HSE06 + spin-orbit coupling run on Zr2Pt2AlSb (I-42d) finished: Seebeck coefficient along a at zero doping and T = 900 K = -317 μV/K, Seebeck coefficient S_c of the undoped material at 900 K = -432 μV/K
CHGNet 0.3.0 (machine-learned potential) run on Fe3UB2 (P6/mmm, hexagonal), +1.5% biaxial strain parallel to (0001) finished: lowest zone-center optical phonon frequency (negative if imaginary) = 54.07 cm^-1
r²SCAN shifted to the HSE06 gap run on AmSr6O8 (Fm-3m, cubic) finished: linear absorption coefficient (direct transitions, 589 nm) = 0.00 per μm, ideal solar cell efficiency η (thickness L = 0.5 μm, direct absorption) = 5.6 %
r²SCAN+rVV10 run on anti-K2NiF4-type K4OBr2 finished: specific isochoric heat capacity c_v at T = 298 K = 0.504 kJ/(kg K)
r²SCAN+rVV10 run on GaYSr2Te5 (Cmc21, orthorhombic) finished: bulk elastic modulus = 36 GPa
DFT (r2SCAN) run on Ga4Sc4Y5 (I4/m, tetragonal) finished: EFG V_zz (Sc) = 3.15 ×10²¹ V/m², η of the EFG at Sc = 0.30, absolute value of the nuclear quadrupole coupling constant of scandium = 16.8 MHz, Sc NQR frequency ν_NQR (highest line) = 3.56 MHz, EFG V_zz (Ga) = 2.83 ×10²¹ V/m², η of the EFG at Ga = 0.66
hybrid DFT (HSE06) run on h-boron nitride (P63/mmc, hexagonal), ruthenium substituting for boron (RuB) (remark: further charges may be stable) finished: trap level E_t − E_v (1+/0) = 1.84 eV, trap depth E_c − E_t (1+/0) = 3.68 eV, trap level E_t − E_v (0/1−) = 3.21 eV, trap depth E_c − E_t (0/1−) = 2.31 eV, trap level E_t − E_v (1−/2−) = 5.30 eV
DFT (r2SCAN) run on ZnMgSi2P4 (I-4, tetragonal), (001) face, top layer a half layer of P, then ZnSi, from the bulk band edges finished: surface EA = 4.46 eV
r²SCAN with hybrid band edges run on GaN with an a-Y0.6Be0.4O1.3 overlayer (remark: a learned potential made the glass) finished: valence band discontinuity (hole barrier) = 1.427 eV
rVV10 run on GaSb3Se3Te3 (Pm, monoclinic) finished: lowest zone-center optical phonon frequency (negative if imaginary) = -43.89 cm^-1
HSE06 + spin-orbit coupling run on Pt4BaAs6 (C2/c, monoclinic), n-type carriers finished: thermopower S with 1e+18 carriers/cm³ at 900 K = -228 μV/K, thermopower S with 1e+19 carriers/cm³ at 900 K = -345 μV/K, thermopower S with 1e+20 carriers/cm³ at 900 K = -176 μV/K, thermopower S with 1e+21 carriers/cm³ at 900 K = -63 μV/K
r²SCAN + spin-orbit coupling run on ordered HfSe0.5S1.5 (P-3m1, trigonal), holes (remark: The undoped crystal's own electrons and holes change the coefficient by 10 μV/K or more up to 10¹⁸ per cm³ at 900 K, and the second set's often at heavier doping and lower temperature too. Those values hang on the gap, and on giving electrons and holes the same relaxation time. r2SCAN usually makes a gap too narrow. HSE06 gives these bands a gap of 1.44 eV) finished: thermopower S with 1e+18 carriers/cm³ at 900 K = 584 μV/K, thermopower S with 1e+19 carriers/cm³ at 900 K = 500 μV/K, thermopower S with 1e+20 carriers/cm³ at 900 K = 305 μV/K, thermopower S with 1e+21 carriers/cm³ at 900 K = 121 μV/K
DFT (r2SCAN) run on AuIrZr2 (Amm2, orthorhombic) finished: reflectivity for light of wavelength 450 nm = 49 %, reflectivity for light of wavelength 550 nm = 49 %, reflectivity for light of wavelength 633 nm = 50 %, reflectivity for light of wavelength 650 nm = 51 %
r²SCAN with HSE06 band edges run on Al2GaN3 (Cm, monoclinic), nitrogen-on-gallium antisite defect (NGa), 2a (0, 0, 0), allowed μ_i giving the lowest defect ΔH_f finished: E_form (E_F at midgap) = 8.96 eV
DFT (r2SCAN) run on BaMg2PtAg (I4mm) (remark: metallic, and in good metals electrons carry most of the heat) finished: Pugh's ratio B/G = 2.58, P-wave velocity V_P = 3.38 km/s, v_t = 1.71 km/s, average elastic wave velocity v_m = 1.91 km/s, T_Debye = 196 K, minimum phonon thermal conductivity = 0.45 W/mK
r²SCAN + spin-orbit coupling run on SnCaS2F (P4/nmm, tetragonal), holes (remark: The undoped crystal's own electrons and holes change the coefficient by 10 μV/K or more up to 10²¹ per cm³ at 300 K, up to 10²¹ at 600 K and up to 10²¹ at 900 K, and the second set's often at heavier doping and lower temperature too. Those values, of which some even have their sign reversed, hang on the overlap, and on giving electrons and holes the same relaxation time. r2SCAN can close a real gap) finished: thermopower S with 1e+18 carriers/cm³ at 900 K = -8 μV/K, thermopower S with 1e+19 carriers/cm³ at 900 K = -8 μV/K, thermopower S with 1e+20 carriers/cm³ at 900 K = -9 μV/K, thermopower S with 1e+21 carriers/cm³ at 900 K = -12 μV/K
hybrid DFT (HSE06) run on Ba2Li2SbAs (P-6m2, hexagonal), vacant barium site (VBa) finished: trap level E_t − E_v (1−/2−) = 0.36 eV, trap depth E_c − E_t (1−/2−) = 0.98 eV
r²SCAN + spin-orbit coupling run on BaPbZn2F8 (I-4) finished: spin-splitting energy ΔE (VB) = 11 meV, conduction-band spin splitting Δ_c = 0.00 meV, linear spin-splitting coefficient of the conduction band = 0.07 eV Å
DFT (r2SCAN) run on Y2Pd3CuSn4 (P-4m2) finished: absorption cross section per unit volume of a small sphere in water from 400 to 700 nm = 21 μm²/μm³, absorption cross section per unit volume of a small sphere in water from 700 to 1350 nm = 7.0 μm²/μm³
DFT (r2SCAN) run on Au3PdBa4 (Pmm2, orthorhombic) finished: Ba-5d N(E_F) per eV per Ba atom = 0.87, Pd-4d N(E_F) per eV per Pd atom = 0.097, Au-5d N(E_F) per eV per Au atom = 0.039
PBEsol+D3(BJ) run on C6H6N2O2 (Pna21, orthorhombic) finished: reciprocal of the direction-averaged inverse hole effective mass = 4.216 m_0
DFT (r2SCAN) run on Ni3K2Se4 (Fddd, orthorhombic) finished: linear pressure coefficient of E_g = -19.2 meV/GPa, calculated ∂E_g/∂(ln V) = 0.43 eV, calculated direct band gap deformation potential ∂E_g,dir/∂ln V = 0.43 eV, inverse volume compressibility = 22.5 GPa
r²SCAN+rVV10 run on InSc2Te (P63/mmc, hexagonal), (10-12) face finished: E_surf = 0.89 J m-2
DFT (r2SCAN) run on SbF3 (Ama2) finished: cell parameter a = 7.216 Å, unit cell dimension b = 7.429 Å, c-axis lattice parameter = 4.885 Å [lab value: a = 7.26, b = 7.46, c = 4.95 Å (single crystal, single-crystal diffraction, on the paper's own axes)]
r²SCAN+U run on SrAg2MnV2O8 (C2/c) finished: magnetic ordering (Curie) temperature = 3.7 K, mean-field ordering temperature = 6.1 K, θ_CW = 6.1 K, magnon band width = 1.1 meV, spin-wave stiffness = 2.2 meV Å², exchange stiffness parameter = 0.02 pJ/m
hybrid DFT (HSE06) run on In_Si at the TiN(001)/Si(001) interface, 2D concentration of 1.35×10¹⁴ atoms per cm² (remark: an idealized interface; the same calculation in r2SCAN failed its lab check) finished: electron injection barrier at the contact = 0.81 eV, hole barrier height = 0.34 eV
hybrid DFT (HSE06) run on Lu2Si2O7 (lutetium pyrosilicate) (C2/m, monoclinic), vacant oxygen site (VO), Wyckoff site 2c, atomic coordinates 0, 0, 0.5 (remark: further charges may be stable) finished: trap level E_t − E_v (2+/0) = 4.02 eV, trap depth E_c − E_t (2+/0) = 2.51 eV
hybrid DFT (HSE06) run on CaZrO3 (calcium zirconate) (R-3c, rhombohedral), (10-14) face, top layer O, then CaZrO, from the bulk band edges finished: surface EA = 1.63 eV
MACE-MPA-0 (machine-learned potential) run on YNiZn4 (P-6m2) finished: E_form = -0.36 eV atom⁻¹
DFT (r2SCAN) run on YNi4B (P6/mmm) finished: bulk elastic modulus = 174 GPa
r²SCAN+U run on NaTl2Cr3F12 (C2/m) finished: energy above the hull (EAH) = 6 meV atom⁻¹, density = 4.95 g/cm^3, formation energy E_f calculated with spin–orbit coupling (SOC) = -2.814 eV atom⁻¹
PET-OMAD-S+D3(BJ) (machine-learned potential) run on AlPS2Se2 (C2, monoclinic) (remark: doubtful: it relaxed to a cell whose proportions differ from the given one's by over 8%) finished: lowest zone-center optical phonon frequency (negative if imaginary) = 64.71 cm^-1, κ_l,avg (300 K) = 2.790 W/mK, mean phonon thermal conductivity κ_ph at 300 K, excluding phonon-isotope scattering = 2.838 W/mK